## PtSi3As2 (space group P1), As vacancy (V_As), Wyckoff site 1a, x = 0.94, y = 0.56, z = 0.59
r2SCAN with HSE06 band edges results
remark: further charges may be stable
emission FWHM at room temperature for hole capture in charge state -1: 0.22 eV

## In3Ca4 (space group R-3m)
DFT (r2SCAN) results
real relative permittivity (n² − k²) at 633 nm: -8.1
imaginary permittivity ε″ at 633 nm: 16

## BiZr3 (space group I-4)
DFT (r2SCAN) results
mass density: 8.30 g/cc
formation energy ΔEcp relative to the most competing phases: -12 meV atom⁻¹
atomization energy per atom: 5.16 eV/atom
DOS(EF): 0.59 per eV per atom

## W0.359Mo0.641S2 (space group R3m), random substitutional alloy
hybrid DFT (HSE06) results
energy gap Eg from the VBM to the CB valley at k ≈ (0.18, 0.18, 0): 1.53 eV

## Ca2Hf3S8 (space group Pbam)
DFT (r2SCAN) results
incompressibility: 26 GPa

## Cu6Pd (space group R-3m)
hybrid DFT (HSE06) results
D(E) averaged from about 0.4 eV below to about 0.4 eV above EF: 0.225 states/eV per atom

## AuNb2B2 (space group Cmmm)
DFT (r2SCAN) results
ε2 at 0.5 eV excluding the intraband (Drude) term: 32
ε2 at 0.75 eV excluding the intraband (Drude) term: 35
ε2 at 1 eV excluding the intraband (Drude) term: 29
ε2 at 1.25 eV excluding the intraband (Drude) term: 27
ε2 at 1.5 eV excluding the intraband (Drude) term: 24
ε2 at 2 eV excluding the intraband (Drude) term: 19

## Zn8Nb3Hf (space group P3m1)
DFT (r2SCAN) results
ΔEf: -0.2 eV/atom

## LaSiO3F(10-10) slab (space group P-62c), terminated by 2 O over 2 La, from the bulk band edges
hybrid DFT (HSE06) results
surface electron affinity χ: -0.4 eV

## KBOF2 (space group P21/c), Be replacing B (Be_B), on the 4e position, fractional coordinates 0.08, 0.15, 0.18
r2SCAN with HSE06 band edges results
(0/-) acceptor level above the valence band: 2.24 eV
(0/-) acceptor level below the conduction band: 5.87 eV

## silver zinc phosphate (AgZnPO4) (space group P21), Mn replacing Zn (Mn_Zn), Wyckoff site 2a, x = 0.06, y = 0.69, z = 0.67
r2SCAN with HSE06 band edges results
remark: further charges may be stable
ZPL (e⁻ capture at q = +1): 2.74 eV
E_rel (e⁻ capture at q = +1): 1.20 eV
average vibrational quantum for electron capture by a centre of charge +1: 78 meV
classical NMP barrier (e⁻ capture, initial charge state +1): 0.49 eV
PL peak position for radiative electron capture by the +1 charge state: 1.54 eV
emission linewidth at room temperature for electron capture by the +1 charge state: 0.76 eV

## AlAuPd (space group P-1)
DFT (r2SCAN) results
principal EFG component Vzz at the Pd site: -5.15 ×10²¹ V/m²
absolute value of eQV_zz/h at the palladium nucleus: 82.2 MHz
highest nuclear quadrupole resonance frequency of palladium: 24.6 MHz
principal EFG component Vzz at the Al site: -1.78 ×10²¹ V/m²
Al quadrupolar asymmetry parameter ηQ: 0.88

## P63/m PrBr3(10-11) covered by Fm-3m LiH(100)
r2SCAN+rVV10 with HSE06 band edges results
remark: 4f levels left out
valence band lineup (LiH measured from PrBr3): 2.55 eV
conduction band lineup (LiH measured from PrBr3): 2.20 eV

## Mg23Y6Te (space group Fm-3m)
DFT (r2SCAN) results
mean Bader atomic volume of yttrium: 22.0 Å³
mean Bader atomic volume of magnesium: 24.5 Å³
mean Bader atomic volume of tellurium: 41.0 Å³

## AlPd5Nb (space group P4/mmm)
DFT (r2SCAN) results
shear modulus: 73.9 GPa
Young's modulus (Y): 195 GPa
lateral contraction ratio ν: 0.32
mass density: 9.93 g/cc
bulk modulus (K): 178 GPa
universal anisotropy index A^U: 0.20

## Fd-3m MgAl2O4(110)/Fm-3m GeTe(110), coincidence cell 2
r2SCAN+rVV10 results
work of separation (WoS): 0.907 J/m^2
minimum interfacial distance: 1.87 angstrom
interface dipole potential: 0.177 eV

## ZrMn6Al6 (space group Imm2)
DFT (r2SCAN) results
plasma energy ħω_p: 1.71 eV
rms Fermi velocity ⟨v_F²⟩^(1/2): 2.16 ×10⁵ m/s
resistivity–mean free path product (ρλ): 39.3 ×10⁻¹⁶ Ω m²
lowest Drude plasma frequency: 1.47 eV
largest principal plasma frequency: 1.97 eV
ρ × λ (best axis): 31.3 ×10⁻¹⁶ Ω m²

## a-Hf17Ti16.3O66.7
r2SCAN+rVV10 results
remark: a learned potential made the glass
ρ: 6.91 g/cc

## C14H11NO2 (space group P-1)
hybrid DFT (HSE06) results
calculated band gap Eg: 3.4 eV

## SnCo4S8(100) slab (space group F-43m), terminated by 2 S over 2 Co, from the bulk band edges
DFT (r2SCAN) results
surface electron affinity χ: 5.1 eV

## MgK2GeS4(100) slab (space group I-42m), 3.8-Å-thick slab
SevenNet-l3i5 (machine-learned potential) results
surface energy σ: 0.2 J/m^2

## Ba2Sc2O5 (space group Ima2)
r2SCAN shifted to the HSE06 gap results
threshold energy for direct absorption of 1 per micrometer: 4.69 eV
calculated offset of the absorption onset above the band gap: 0.49 eV
threshold energy for direct absorption of 10 per micrometer: 5.45 eV
α_dir(589 nm): 0.00 per μm
ideal solar cell efficiency for a 0.5 μm thick absorber with direct absorption only: 0.0 %

## Au8In2Bi (space group P-1)
DFT (r2SCAN) results
reflectivity at 450 nm: 64 %
reflectivity at 550 nm: 70 %
reflectivity at 633 nm: 74 %
reflectivity at 650 nm: 75 %

## amorphous SiO2/largely crystalline HfO2 with a layer of Eu oxide
DFT (r2SCAN) results
remark: a learned potential made the glass
ΔVt: -0.406 V
thickness increment Δt: 2.740 angstrom
energy difference ΔE per cation relative to the parent oxide crystal: -0.156 eV

## Na2Cu7O14Se4Cl4 (space group P-1)
DFT (r2SCAN) results
cell volume per atom: 15 A^3/atom
measured: volume 15.14 Å³/atom (293 K, diffraction)

## InAl4N4As (space group I-4)
DFT (PBEsol) results
elastic stiffness coefficient c13: 119.7 GPa
elastic stiffness coefficient c33: 227.7 GPa
elastic stiffness coefficient c44: 112.5 GPa
Poisson's ratio (Voigt–Reuss–Hill average): 0.282
calculated Vickers hardness (empirical relation): 11.51 GPa
longitudinal acoustic velocity (polycrystalline average): 7.529 km/s

## PuSmRb2Te4 (space group P2/m)
hybrid DFT (HSE06) results
remark: 4f levels left out
calculated band gap Eg: 1.9 eV

## a-Bi5.3Nb5Te23O66.6
r2SCAN+rVV10 results
remark: a learned potential made the glass
glass-limit thermal conductivity at room temperature from Cahill's formula: 0.59 W/m-K
glass-limit thermal conductivity from Cahill's formula for T ≫ ΘD: 0.62 W/m-K
longitudinal sound speed cL: 3.24 km/s
transverse sound velocity vt: 1.85 km/s

## AlCdCuS3(310) slab (space group C2221)
DFT (r2SCAN) results
surface energy σ: 0.6 J/m^2

## Sn4ZnPt3Sr2 (space group P-4m2)
DFT (r2SCAN) results
resistivity × MFP, worst axis: 25.3 ×10⁻¹⁶ Ω m²

## Ag3UCl2F6 (space group C2/m)
r2SCAN+U results
valence-band effective DOS at room temperature: 1e+20 cm^-3
energy separation to the next valence band of the same spin: 0.01 eV
energy offset to the valence-band maximum of the other spin channel: 0.00 eV

## Pd9MgSb2 (space group P4/mmm)
DFT (r2SCAN) results
principal EFG component Vzz at the Mg site: 0.30 ×10²¹ V/m²
Mg quadrupolar asymmetry parameter ηQ: 0.00
absolute value of eQV_zz/h at the magnesium nucleus: 1.43 MHz
highest nuclear quadrupole resonance frequency of magnesium: 0.430 MHz
principal EFG component Vzz at the Sb site: 0.50 ×10²¹ V/m²
Sb quadrupolar asymmetry parameter ηQ: 0.00